{"compound": "SrFe2As2", "space_group": "I4/mmm", "measured": "ordered moment 1.01 μB (for Fe, in the slightly orthorhombic phase below 205 K, at 1.5 K, by neutron diffraction, on a powder)", "method": "r2SCAN+rVV10", "spin moment of Fe [μB]": 2.83}